## Ni$_3$Sn alloyed with Fe at 4 of 18 Ni positions
r²SCAN results
remark: it fails the test of stability
volume change on formation from the elements: -13.42 %
energy of formation ΔE$_f$: -0.0936 eV/atom
E(compound) − E(competing phases): 0.1141 eV/atom

## CaAg in #221
r²SCAN results
hull distance: 30 meV/atom
cohesive energy E$_c$: 2.75 eV/atom
D(E$_F$): 0.78 per eV per atom
bare Sommerfeld coefficient: 3.66 mJ/(mol K²)
volumetric mass density: 4.91 g cm⁻³

## BaPd$_2$Sb$_2$ in #129
r²SCAN results
hull distance: 0.0 meV/atom
cohesive energy E$_c$: 3.93 eV/atom
D(E$_F$): 0.51 per eV per atom
bare Sommerfeld coefficient: 6.00 mJ/(mol K²)
volumetric mass density: 8.03 g cm⁻³
formation energy with SOC: -0.862 eV/atom

## Ni4GeSi in P4/mmm
PBEsol+DMFT results
electronic heat capacity coefficient: 6.828 mJ/(mol K²)

## Sr$_2$YNi$_9$ in #166
r²SCAN results
hull distance: 84 meV/atom
cohesive energy E$_c$: 4.21 eV/atom
D(E$_F$): 0.62 per eV per atom
bare Sommerfeld coefficient: 17.5 mJ/(mol K²)
volumetric mass density: 7.36 g cm⁻³

## Cs$_2$TeCl in #63
r2SCAN+rVV10 results
hull distance: 146 meV/atom
cohesive energy E$_c$: 2.92 eV/atom
D(E$_F$): 0.12 per eV per atom
bare Sommerfeld coefficient: 1.12 mJ/(mol K²)
volumetric mass density: 3.70 g cm⁻³
formation energy with SOC: -1.575 eV/atom

## YPt2B2C in I4/mmm
r²SCAN results
constant-volume heat capacity at 50 K: 33.6 J/(mol K)
constant-volume heat capacity at 100 K: 66.0 J/(mol K)
constant-volume heat capacity at 200 K: 102.6 J/(mol K)
constant-volume heat capacity at 298 K: 119.4 J/(mol K)
constant-volume heat capacity at 600 K: 138.0 J/(mol K)
constant-volume heat capacity at 1000 K: 144.6 J/(mol K)

## V$_2$Ta in #164
PBEsol+DMFT results
electronic heat capacity coefficient: 14.961 mJ/(mol K²)

## VFeCoAu in #47
PBEsol+DMFT results
electronic heat capacity coefficient: 22.772 mJ/(mol K²)

## Fe$_2$AlB$_2$ MAB phase
r²SCAN results
constant-volume heat capacity at 100 K: 27.0 J/(mol K)
constant-volume heat capacity at 200 K: 67.5 J/(mol K)
constant-volume heat capacity at 298 K: 89.5 J/(mol K)
constant-volume heat capacity at 600 K: 113.0 J/(mol K)
constant-volume heat capacity at 1000 K: 120.5 J/(mol K)

## ScHfRhZn in #99
PBEsol+DMFT results
electronic heat capacity coefficient: 7.360 mJ/(mol K²)

## Na$_6$CoS$_4$ in #186
r²SCAN results
constant-volume heat capacity at 50 K: 68 J/(mol K)
constant-volume heat capacity at 100 K: 167 J/(mol K)
constant-volume heat capacity at 200 K: 238 J/(mol K)
constant-volume heat capacity at 298 K: 256 J/(mol K)
constant-volume heat capacity at 600 K: 270 J/(mol K)
constant-volume heat capacity at 1000 K: 273 J/(mol K)

## V$_5$Ru$_6$Pt in #71
r²SCAN results
hull distance: 71 meV/atom
cohesive energy E$_c$: 5.86 eV/atom
D(E$_F$): 0.76 per eV per atom
bare Sommerfeld coefficient: 21.5 mJ/(mol K²)
volumetric mass density: 10.76 g cm⁻³
formation energy with SOC: -0.291 eV/atom

## orthorhombic SrMoO$_3$, (001) plane strained biaxially by -1.6%
PBEsol+DMFT results
electronic heat capacity coefficient: 6.365 mJ/(mol K²)
lab value: SrMoO3 (Imma): Sommerfeld coefficient 7.9 mJ/(mol K²) (roughly, from the heat capacity, on single crystals)

## ZrFeAl in #74
r²SCAN results
hull distance: 6 meV/atom
cohesive energy E$_c$: 5.05 eV/atom
D(E$_F$): 0.55 per eV per atom
bare Sommerfeld coefficient: 3.87 mJ/(mol K²)
volumetric mass density: 5.95 g cm⁻³

## Mg$_2$RhIr$_2$Zn$_5$ in #127
r²SCAN results
hull distance: 78 meV/atom
cohesive energy E$_c$: 3.36 eV/atom
D(E$_F$): 0.34 per eV per atom
bare Sommerfeld coefficient: 8.1 mJ/(mol K²)
volumetric mass density: 9.30 g cm⁻³
formation energy with SOC: -0.302 eV/atom

## VMoNi$_8$ in #83
PBEsol+DMFT results
electronic heat capacity coefficient: 34.86 mJ/(mol K²)

## tetragonal Ni2NdB2C in I4/mmm, #139
r²SCAN results
hull distance: 0.0 meV/atom
D(E$_F$): 0.36 per eV per atom
bare Sommerfeld coefficient: 5.04 mJ/(mol K²)
volumetric mass density: 7.25 g cm⁻³

## amorphous Sb16Sn9Se75
r2SCAN+rVV10 results
remark: a learned potential made the glass
vibrational entropy S$_{vib}$ at 300 K: 5.35 k_B per atom
zero-point vibrational energy (ZPVE): 23.0 meV/atom

## NbAl$_5$ in #182
r²SCAN results
hull distance: 90 meV/atom
cohesive energy E$_c$: 4.30 eV/atom
D(E$_F$): 0.69 per eV per atom
bare Sommerfeld coefficient: 9.72 mJ/(mol K²)
volumetric mass density: 3.93 g cm⁻³

## LiMgCoPb in #216, at the lattice parameters of LiMgPtPb
PBEsol+DMFT results
electronic heat capacity coefficient: 15.924 mJ/(mol K²)

## Y$_2$RuB$_{10}$ in #55
r²SCAN results
hull distance: 28 meV/atom
cohesive energy E$_c$: 6.43 eV/atom
D(E$_F$): 0.09 per eV per atom
bare Sommerfeld coefficient: 2.9 mJ/(mol K²)
volumetric mass density: 4.79 g cm⁻³

## TiCo$_5$ in #65
PBEsol+DMFT results
electronic heat capacity coefficient: 59.916 mJ/(mol K²)

## MgTaPt$_6$ in #123
r²SCAN results
hull distance: 0.0 meV/atom
cohesive energy E$_c$: 6.24 eV/atom
D(E$_F$): 0.48 per eV per atom
bare Sommerfeld coefficient: 9.04 mJ/(mol K²)
volumetric mass density: 18.57 g cm⁻³
formation energy with SOC: -0.742 eV/atom

## Hg·NH$_3$ in #39
r2SCAN+rVV10 results
hull distance: 45 meV/atom
cohesive energy E$_c$: 2.76 eV/atom
D(E$_F$): 0.05 per eV per atom
bare Sommerfeld coefficient: 0.60 mJ/(mol K²)
volumetric mass density: 6.34 g cm⁻³
formation energy with SOC: -0.238 eV/atom

## Nb$_2$PdSi$_2$ in #71, ε_[100] = -1.5%, uniaxial
PBEsol+DMFT results
electronic heat capacity coefficient: 4.360 mJ/(mol K²)

## Cu$_2$Te$_3$ in #51, element: Cu
r2SCAN, harmonic results
ω$_{upper}$/ω$_{lower}$ of the lowest phonon gap (r2SCAN, 1 if none): 1
vibrational zero-point energy at the r²SCAN level: 19.5 meV/atom
vibrational entropy S$_{vib}$ at 298 K (r2SCAN): 227.0 J/(mol K)
mean vibration frequency of copper atoms with the r²SCAN meta-GGA: 117 cm⁻¹
⟨F⟩_Cu (r²SCAN): 61 N/m
RMS displacement of Cu along one axis at 0 K (r2SCAN): 0.0552 Å

## CoNi$_{14}$Ir in #38
r²SCAN results
hull distance: 22 meV/atom
cohesive energy E$_c$: 4.80 eV/atom
D(E$_F$): 1.12 per eV per atom
bare Sommerfeld coefficient: 42.1 mJ/(mol K²)
volumetric mass density: 10.25 g cm⁻³
formation energy with SOC: 0.014 eV/atom

## NaTcH$_2$Cl$_8$ in #12
r2SCAN+rVV10 results
hull distance: 34 meV/atom
cohesive energy E$_c$: 2.91 eV/atom
D(E$_F$): 0.31 per eV per atom
bare Sommerfeld coefficient: 8.8 mJ/(mol K²)
volumetric mass density: 2.53 g cm⁻³

## Ba4CoS5 in Pmc21
PET-OMat, harmonic, on a structure that the potential relaxed and DFT didn't results
edge ratio ν$_{high}$/ν$_{low}$ of the lowest-lying vibrational band gap predicted by an ML potential (1 for a gapless spectrum): 1.02
ZPE (MLIP): 25.6 meV/atom
S$_{vib}$ (298 K, MLIP): 390 J/(mol K)

## Ti4Cu2O in Fd-3m
r²SCAN results
vibrational entropy at 50 K: 7.0 J/(mol K)
vibrational entropy at 100 K: 39.9 J/(mol K)
vibrational entropy at 200 K: 114.1 J/(mol K)
vibrational entropy at 298 K: 171.5 J/(mol K)
vibrational entropy at 600 K: 285.6 J/(mol K)
vibrational entropy at 1000 K: 373.1 J/(mol K)

## LaRuGa$_4$ in #63
r²SCAN results
hull distance: 105 meV/atom
cohesive energy E$_c$: 4.12 eV/atom
D(E$_F$): 0.44 per eV per atom
bare Sommerfeld coefficient: 6.24 mJ/(mol K²)
volumetric mass density: 7.50 g cm⁻³